Simulation summary

According to HSE, La2(SO4)(SeO3)2 (C2/c) has a calculated minimum direct band gap of 5.56 eV.
According to HSE, PbRhIO₆ (#149) has a calculated minimum direct band gap of 2.94 eV, a bandgap calculated with spin–orbit coupling (SOC) of 2.12 eV and a calculated direct band gap with SOC of 2.60 eV.
At the HSE level, YCuW₂O₈ (#13) shows a calculated minimum direct band gap of 2.30 eV.
At the HSE level, CuCr2O4H (P-6m2) shows a calculated minimum direct band gap of 3.75 eV.
According to HSE, MnPdRhO₆ (#163) has a calculated minimum direct band gap of 0.95 eV.
According to HSE, Na₂TlGdI₆ (#5) has a calculated minimum direct band gap of 3.93 eV and a bandgap calculated with spin–orbit coupling (SOC) of 3.41 eV.
At the HSE level, Li₃Co₃MnO₈ (#12) shows a calculated minimum direct band gap of 3.09 eV.
According to HSE, BaSi6N8 (Imm2) has a calculated minimum direct band gap of 4.93 eV.
According to HSE, rock-salt SrO has a calculated minimum direct band gap of 4.89 eV and a bandgap calculated with spin–orbit coupling (SOC) of 4.77 eV. Experimentally, it has a smallest direct gap of 5.79 eV (at X, at an unstated temperature, by optical measurements, on a single crystal) and a band gap of 5.8 eV.
At the HSE level, Si₄BC₄P (#160) shows a calculated minimum direct band gap of 3.24 eV.
At the HSE level, Eu₂YbNbO₆ (#14) shows a calculated minimum direct band gap of 1.20 eV.
At the HSE level, ordered TiI₁.₅Br₁.₅ (#189) shows a calculated minimum direct band gap of 2.26 eV and a bandgap calculated with spin–orbit coupling (SOC) of 2.23 eV.
According to HSE, Ba₃LaAl₂O₈ (#13) has a calculated minimum direct band gap of 2.55 eV.
According to HSE, CsK2Mn(PO4)2 (C2/m) has a calculated minimum direct band gap of 3.49 eV.
According to HSE, YNiO₃ (#185) has a calculated minimum direct band gap of 0.46 eV.
At the HSE level, Li₅BO₄ (#61) shows a calculated minimum direct band gap of 7.60 eV.
According to HSE, Sr₃NpO₆ (#148) has a calculated minimum direct band gap of 4.41 eV.
At the HSE level, CsAu₂SbSe₄ (#23) shows a calculated minimum direct band gap of 1.60 eV, a bandgap calculated with spin–orbit coupling (SOC) of 1.57 eV and a calculated direct band gap with SOC of 1.57 eV.
According to HSE, La₄Zr₃O₁₂ (#2) has a calculated minimum direct band gap of 5.28 eV and a bandgap calculated with spin–orbit coupling (SOC) of 5.21 eV.
According to HSE, La₂VN₃ (#71) has a calculated minimum direct band gap of 0.48 eV.
According to r²SCAN, BiScS₃ (#62) has a calculated minimum direct band gap of 1.87 eV.
At the HSE level, KSi₂N₃ (#36) shows a calculated minimum direct band gap of 5.50 eV.
At the r2SCAN+rVV10 level, RbKHfS3 (C2/c) shows a calculated minimum direct band gap of 2.76 eV and a bandgap calculated with spin–orbit coupling (SOC) of 2.53 eV.
According to HSE, YRhTe (#216) has a calculated minimum direct band gap of 0.89 eV, a bandgap calculated with spin–orbit coupling (SOC) of 0.79 eV and a calculated direct band gap with SOC of 0.79 eV.